crystal & symmetry & system & method & remark & result & experiment \\
\hline
ordered Mg$_{0.5}$Zn$_{0.5}$O & P4/mmm, no. 123 & +0.8% biaxial strain in the (110) plane & LDA & - & ΔE vs. the undeformed cell 1.118 meV/atom; mean in-plane stress (negative in compression) 2.332 GPa & - \\
Pd$_{2}$As$_{2}$Se$_{3}$ & Pmn2$_{1}$, no. 31 & - & r2SCAN & - & ρ 5.59 g/cc; cohesive energy E$_{c}$ 3.36 eV/atom & - \\
CsRb$_{2}$Au$_{2}$Br & Cmcm, no. 63 & - & r²SCAN+rVV10 & - & ρ 5.72 g/cc; cohesive energy E$_{c}$ 2.74 eV/atom & - \\
MgZnAsCl & - & sheet, +1% biaxial strain in its plane & PBE+U & - & ΔE vs. the undeformed cell 1.723 meV/atom; mean normal membrane stress (tension positive) 0.855 N/m & - \\
Li2BaAg2 & I4/mmm & - & r²SCAN+rVV10 & - & magnetic moment 0.00 Bohr magnetons per atom & - \\
SrNdInO$_{4}$ & Cmc2$_{1}$, no. 36 & - & r2SCAN & 4f moments left out & magnetic moment 0.00 Bohr magnetons per atom & - \\
half-Heusler LiZnAs & F-43m & - & LAK & - & volume 17.9 A^3/atom & - \\
rhombohedral tin monotelluride & - & - & PET-OMAD-S (machine-learned potential) & - & Hill shear modulus 21.66 GPa; Young's modulus E in the Hill approximation 55.72 GPa; C$_{11}$ 72.59 GPa; C$_{12}$ 20.44 GPa; C$_{13}$ 37.24 GPa; C$_{33}$ 55.61 GPa & SnTe (Fm-3m): shear modulus 20.8 GPa (isotropic average of measured elastic constants), Young's modulus 51.2 GPa (ultrasonic pulse echo) \\
UPtGe & P6$_{3}$mc, no. 186 & - & r2SCAN & - & ρ 13.64 g/cc; cohesive energy E$_{c}$ 5.87 eV/atom; DOS(E$_{F}$) 0.818 per eV per atom & - \\
Ti$_{3}$Ni$_{3}$ZnSi$_{2}$ & P-62m, no. 189 & - & r2SCAN & - & calculated bandgap energy 0.00 eV & - \\
BaTeS$_{3}$ & P2$_{1}$/m, no. 11 & - & r2SCAN & - & calculated Kane parameter E$_{p}$ for the transition across the lowest direct bandgap 0.00 eV & - \\
GaAl$_{2}$AsSb$_{2}$ & I-4m2, no. 119 & - & PBEsol & - & minimum optical phonon frequency ω$_{min}$ at the Γ point (imaginary modes negative) 54.75 cm⁻¹; direction-averaged lattice contribution to the thermal conductivity at 300 K 20.52 W/mK; phonon thermal conductivity κ$_{ph}$ in the plane normal to c at 300 K 23.67 W/mK; isotopically pure lattice thermal conductivity κ$_{pure}$ at 300 K, averaged over x, y and z 20.86 W/mK & - \\
CuAu-ordered GaP$_{0.5}$As$_{0.5}$ & - & +2.25% biaxial strain in the (001) plane, other dimensions held & PBEsol & - & ΔE vs. the undeformed cell 10.18 meV/atom; mean in-plane stress (negative in compression) 3.567 GPa & - \\
Ba$_{3}$PdGa$_{5}$ & P-62m, no. 189 & wavelength: 633, thickness: 10 & PBEsol, from the optical spectrum & - & intraband plasma energy ħω_p 2.88 eV & - \\
LiGaAl & Cmmm & - & PBEsol with the coupling to phonons & - & Sommerfeld coefficient 3.21 mJ/(mol K²) & - \\
strontium fluoroiodide & P4/nmm, no. 129 & - & r²SCAN+rVV10 & - & hole self-trapping energy 0.38 eV; self-trapped hole (STH) level above E$_{v}$ 1.73 eV & - \\
Fe$_{3}$Pd & Fm-3m, no. 225 & - & r2SCAN & - & current spin polarization 77 %; smallest principal value of the plasma frequency tensor 6.19 eV; max. eigenvalue of the ω$_{p}$ tensor 6.19 eV; resistivity scaling figure of merit ρ$_{0}$ × λ 9.9 10⁻¹⁶ Ω m²; ρλ along the best axis 9.9 10⁻¹⁶ Ω m²; worst-axis ρλ product 9.9 10⁻¹⁶ Ω m² & - \\
antimony selenoiodide & C2/m, no. 12 & - & r²SCAN+D4 & - & calculated E$_{g}$^dir 1.64 eV & - \\
La$_{2}$CdSnO$_{6}$ & P2$_{1}$/c, no. 14 & - & r2SCAN & - & shear modulus μ 54 GPa; Young's modulus 146 GPa & - \\
LiH$_{5}$TeO$_{6}$ & P1, no. 1 & - & r²SCAN+rVV10 & - & ρ 3.59 g/cc; cohesive energy E$_{c}$ 3.76 eV/atom & - \\
WNb$_{2}$CN$_{2}$ & P-6m2, no. 187 & - & SevenNet-l3i5 (machine-learned potential) & - & ΔH$_{f}$ -0.44 eV/atom & - \\
Cd$_{3}$O$_{2}$Cl$_{2}$ & P2$_{1}$/c, no. 14 & - & r²SCAN+rVV10 & - & ΔH$_{f}$ -1.36 eV/atom & - \\
CoCu$_2$Pt$_2$RuTi$_2$ & Pmmm, no. 47 & superlattice, 1/1 stacking & MS2 & - & maximum site-projected spin moment 1.050 μB & - \\
TiSi3C4 & P3m1 & - & PET-OMAD-S (machine-learned potential) & - & Hill shear modulus 105.1 GPa; Young's modulus E in the Hill approximation 267.1 GPa; C$_{11}$ 391.9 GPa; C$_{12}$ 108.9 GPa; C$_{13}$ 80.58 GPa; C$_{33}$ 427.0 GPa & - \\
BaHg$_{2}$Zn$_{2}$ & I4/mmm, no. 139 & - & r2SCAN & - & ΔH$_{f}$ -0.33 eV/atom & - \\
CaSnTe$_{2}$ & P4/mmm, no. 123 & - & PBE & - & ΔH$_{f}$ -0.97 eV/atom & - \\
CaCuO2 & P4/mmm & +1% biaxial strain in the (100) plane & PBE+D3(BJ) & doubtful & mean in-plane stress (negative in compression) 2.134 GPa & - \\
LiHgAs & F-43m, no. 216 & - & PBEsol & without LO-TO splitting & highest phonon wavenumber at q = 0 (without LO–TO splitting) 241 cm⁻¹ & - \\
δ′-NbN & P63/mmc & - & PBEsol & - & Θ$_{D}$ (elastic) 755.3 K & NbN (hexagonal epsilon-NbN, P63/mmc): Debye temperature 738 K (ceramic, 300 K, from elastic constants, ultrasonic interferometry) \\
BaSrSi2O6 & C2/c & - & r2SCAN & - & ρ 4.35 g/cc; energy relative to competing phases 58 meV/atom; cohesive energy E$_{c}$ 6.22 eV/atom & - \\
LiAuS & Cmme, no. 67 & - & HSE06+D3 & - & ΔH$_{f}$ -0.78 eV/atom & - \\
ThGeS & P4/nmm & - & r²SCAN+rVV10 & - & ρ 8.33 g/cc; energy relative to competing phases 14 meV/atom; cohesive energy E$_{c}$ 6.10 eV/atom; DOS(E$_{F}$) 0.25 per eV per atom & density 8.4 g/cm³ (tetragonal, powder, X-ray density) \\